First-principles data

Calculations on Pb$_4$SrBaTe$_6$ in C2/m (-3.6% uniaxial strain along [010]) with hybrid DFT (HSE06) yield a computed smallest direct gap of 1.877 eV.

With DFT (r2SCAN), we obtain for $\mathrm{Sr_{Ti}}^{0}$ in Ti$_3$ScSr$_4$O$_{12}$ in Im$\bar{3}$m (40-atom cell) a density of states within about 0.4 eV of the Fermi level of 0.464 states/eV per atom.

With r2SCAN+rVV10 with HSE06 band edges, we obtain for Fm-3m TiN(100) on C2/c Li3TaO4(001) (remark: this method failed a lab check: a barrier's change between two metals on one substrate) an electron barrier of 1.42 eV and a hole barrier of 4.74 eV.

Calculations on Rb4TlNi3F12 in Im-3m with r2SCAN+U yield a magnetic moment of 0.00 μB per atom.

With r2SCAN+rVV10 with HSE06 band edges, we obtain for $\mathrm{Au_{K}}$ in Au$_3$K$_3$Sb$_2$ in R$\bar{3}$m (site 6c at 0 0 0.42, in the growth that favours it most) (remark: From another starting structure this defect rearranged the whole cell, so a lower form exists, its energies are upper limits, and its levels may be wrong) a formation energy with Fermi level in mid gap of 0.84 eV.

With HSE06 with spin–orbit coupling, we obtain for In0.25Al0.75N/Al0.3125Ga0.6875N on GaN(10−10) a computed first layer's gap of 3.597 eV and a computed second layer's gap of 3.695 eV.

With DFT (r2SCAN), we obtain for GaZnRhBa in R3m an absorption of a small sphere in water (400 to 700 nm) of 29 μm²/μm³ and an absorption of a small sphere in water (700 to 1350 nm) of 5.8 μm²/μm³.

With DFT (r2SCAN), we obtain for Mn$_4$MoNb in F$\bar{4}$3m a magnetic moment of 0.00 μB per atom.

Calculations on KHS$_2$O$_7$ (potassium hydrogen disulfate) in P2$_1$/c with r2SCAN shifted to the HSE06 gap yield an onset of direct absorption at 1 per μm of 8.57 eV, a computed onset above band gap of 1.00 eV, an onset of direct absorption at 10 per μm of 9.15 eV, a direct absorption at 589 nm of 0.00 per μm and an efficiency of an ideal solar cell 0.5 μm thick by direct absorption of 0.0 %.

Experimentally, LaSF (P4/nmm) has a band gap of 2.71 eV (powder, diffuse reflectance). Experimentally, LaSF (tetragonal, PbFCl type, P4/nmm) has an optical gap of 3.0 eV (diffuse reflectance). Calculations on LaSF (lanthanum fluorosulfide) in P6$_3$/mmc with hybrid DFT (HSE06) yield a computed least direct gap of 2.92 eV and a computed band gap with spin-orbit coupling of 2.90 eV.

Calculations on Sr6Cr2RuO12 in P-1 with r2SCAN+U yield a volume of 13.3 Å³ per atom.

Calculations on K5AuO2 in Cmcm with r2SCAN+rVV10 yield a volume of 27.8 Å³ per atom.

With r2SCAN+rVV10, we obtain for MgY$_4$S$_7$ in Cm a formation energy of -2.29 eV per atom.

With DFT (r2SCAN), we obtain for Sr6MnN5 in P63/mcm a volume of 20.6 Å³ per atom.

Calculations on KCd2InS4 in I-42m with DFT (r2SCAN) (remark: doubtful: it relaxed to a cell whose proportions differ from the given one's by over 8%) yield an elastic Debye temperature of 170.1 K.

Calculations on trigonal At₃KRb₂ in P3̄m1, trigonal with r2SCAN+SOC yield a hole mass (harmonic mean over directions) of 0.726 m_e.

Calculations on TaMn$_2$Ag$_2$S$_6$ in C2/m with DFT (r2SCAN) yield a computed band gap with spin-orbit coupling of 0.00 eV.

Calculations on Ca2HfS4 in Pbam with DFT (r2SCAN) yield a formation energy of -2.16 eV per atom.

With DD-RSH-CAM with spin-orbit coupling, we obtain for Pb$_2$B$_2$O$_5$ in P2$_1$/c a computed excess of the least direct gap over the band gap by DD-RSH-CAM of 0.05 eV.

With DFT (r2SCAN), we obtain for TaNa$_2$PN$_4$ in I$\bar{4}$ an energy above hull of 35 meV/atom, a cohesive energy of 5.01 eV/atom, a density of 4.82 g/cm³ and a formation energy with spin-orbit coupling of -0.925 eV/atom.

Calculations on CuCdInS3 in Cm with DFT (PBEsol) yield a volume of 22.0 Å³ per atom.

With DFT (r2SCAN), we obtain for WTa$_4$ in I4/m a states at Fermi level with spin-orbit coupling of 1.04 per eV per atom and a cohesive energy with spin-orbit coupling of 7.58 eV/atom.

Calculations on ZrK$_2$Te$_3$ in P2$_1$/c with r2SCAN+rVV10 yield a computed least direct gap of 0.49 eV and a computed band gap with spin-orbit coupling of 0.39 eV.

Calculations on $\mathrm{Sb_{Ge}}$ in CdBeGe$_2$P$_4$ in I$\bar{4}$ (site 2b at 0 0 0.5, in the growth that favours it most) with r2SCAN with HSE06 band edges yield a formation energy with Fermi level at valence band top (charge +1) of 0.33 eV, a formation energy with Fermi level at valence band top (charge 0) of 1.43 eV and a formation energy with Fermi level at valence band top (charge -1) of 2.87 eV.

With DFT (r2SCAN), we obtain for a Sm contact on GaSb(110) an interface energy of -2.83 J/m².

With HSE06 with spin–orbit coupling, we obtain for electrons in tetragonal LaOCl in P4/nmm a Seebeck coefficient at 600 K (doping 1e+18 per cm³) of -517 μV/K, a Seebeck coefficient at 600 K (doping 1e+19 per cm³) of -321 μV/K and a Seebeck coefficient at 600 K (doping 1e+20 per cm³) of -142 μV/K.

With hybrid DFT (HSE06), we obtain for holes in Li3TbBi2 in P-3m1 a highest power factor over relaxation time (300 K) of 3.7 ×10¹⁰ W/(m K² s), a highest power factor over relaxation time (600 K) of 13 ×10¹⁰ W/(m K² s) and a highest power factor over relaxation time (900 K) of 26 ×10¹⁰ W/(m K² s).

Calculations on the NiCrSrP$_2$ (100) surface in I$\bar{4}$m2 (11.4 Å film) with DFT (r2SCAN) yield a magnetic moment of 0.42 μB per atom.

Calculations on BiCuSr in P6$_3$/mmc with r2SCAN+rVV10 yield a highest mode slope of 5.8 cm-1/GPa, a highest mode Gruneisen parameter of 1.60, a least Gruneisen parameter of modes from 50 cm-1 of -1.4 and a bulk modulus of 46 GPa.

Calculations on PuSb$_4$O$_{12}$ in Im$\bar{3}$ with DFT (r2SCAN) yield a sizes of spin moments (with spin-orbit coupling, Pu) of 3.68 μB and a net spin moment (with spin-orbit coupling) of 3.87 μB per formula unit.

Calculations on Co$_5$Fe$_2$Hf$_2$ in Fmmm with DFT (r2SCAN) yield a sizes of spin moments (with spin-orbit coupling, Hf) of 0.32 μB, a sizes of spin moments (with spin-orbit coupling, Fe) of 2.59 μB and a net spin moment (with spin-orbit coupling) of 11.44 μB per formula unit.

With DFT (r2SCAN), we obtain for Ga$_3$V$_4$Nb$_2$N$_3$ in C2/c a plasma frequency of 1.97 eV, a rms Fermi velocity of 2.07 ×10⁵ m/s, a resistivity times mean free path of 28.4 ×10⁻¹⁶ Ω m², a lowest plasma frequency of 1.19 eV, a highest plasma frequency of 2.29 eV and a resistivity times mean free path along best axis of 21.5 ×10⁻¹⁶ Ω m².